Simulation summary

| compound | space group | case | experimental value | functional | remark | cell volume per atom [Å³ per atom] |
|---|---|---|---|---|---|---|
| Pt2ZrTiS4Se4 | C2/m | - | - | HSE06+D3(BJ) | - | 20 |
| HfMnPt$_6$ | Fm-3m, cubic | - | - | DFT-r2SCAN | - | 16 |
| CaTl2SiSe4 | I-42m | - | - | r2SCAN+rVV10 | - | 28 |
| K$_3$La$_2$PuS$_6$ | C2/m, monoclinic | - | - | r2SCAN+rVV10 | - | 28 |
| Sr$_2$InTiS$_5$ | Cmc2$_1$, orthorhombic | - | - | DFT-r2SCAN | - | 23 |
| SrLa$_4$ | I4/mmm, tetragonal | - | - | DFT-r2SCAN | - | 42 |
| scandium(III) telluride | Fddd, orthorhombic | under 0.5 GPa pressure | Sc2Te3 (Fddd) at ambient pressure: volume 29.41 Å³/atom (298 K, diffraction) | PET-OMAD-S (machine-learned potential) | - | 28 |
| Be$_3$ZnSe$_4$ | P-43m, cubic | under 2.5 GPa pressure | - | optB88-vdW | - | 18 |
| U$_3$FePt$_2$Ga$_3$ | P-6, hexagonal | - | - | SOGGA | doubtful | 17 |
| WTeSe | P-6m2, hexagonal | - | - | r2SCAN+rVV10 | - | 23 |
| Mg$_2$Ga$_2$S$_5$ | P-3m1, trigonal | -1% (0001) biaxial strain | - | rev-vdW-DF2 | - | 20 |
| W$_2$IrNi | Pmm2, orthorhombic | [100] axis strained uniaxially by +3% | - | DFT-HSE06 | - | 14 |
| Sn$_2$PtS$_3$Se$_3$ | P3m1, trigonal | under 2 GPa pressure | - | rVV10 | - | 22 |
| Li$_2$ScGaTe$_4$ | I-4, tetragonal | - | - | vdW-DF3-opt1 | - | 31 |
| NaIn$_2$CrCl$_6$ | P2$_1$/c, monoclinic | - | - | r2SCAN+U+rVV10 | - | 25 |
| LaMgZn2 | Amm2 | - | - | DFT-PBEsol | - | 23 |
| C6H3O4N2Cl | C2/c | - | - | r2SCAN+rVV10 | - | 11 |
| K$_3$Ce$_3$MnS$_8$ | R-3m, rhombohedral | - | - | r2SCAN+rVV10 | - | 27 |
| SrLaGa4 | I-4m2 | - | - | PET-MAD-S 1.6 (machine-learned potential) | - | 24 |
| NaLa$_2$Th$_2$Os | P-3m1, trigonal | - | - | DFT-PBEsol | - | 33 |
| FrLaMnSe$_3$ | Cmcm, orthorhombic | - | - | r2SCAN+rVV10 | - | 34 |
| ZrNbFe | Amm2 | - | - | DFT-r2SCAN | - | 18 |
| LiVSiO$_4$ | P4$_1$22, tetragonal | - | - | r2SCAN+U | - | 9 |
| KLiCuF$_6$ | C2/m, monoclinic | - | - | DFT-r2SCAN | - | 13 |